What is the first ionization energy of No? It is 6.63 eV.

The measured first ionization energy of Lr is 4.96 eV.